LuSbPd2 (Fm-3m, Z = 4, polycrystal, powder X-ray diffraction) | lab-measured | unit cell volume 290.9 Å³, or 18.18 Å³ per atom
BPO4 (low-cristobalite type, I-4, 12 atoms per cell, 298 K, powder XRD) | lab-measured | unit cell volume 125.4 Å³, or 10.45 Å³ per atom
HgTe (sphalerite, F-43m, 8 atoms per cell, 298 K) | lab-measured | unit cell volume 269.6 Å³, or 33.70 Å³ per atom
Ta2NiO6 (P42/mnm, 18 atoms per cell, diffraction) | lab-measured | unit cell volume 204 Å³, or 11.33 Å³ per atom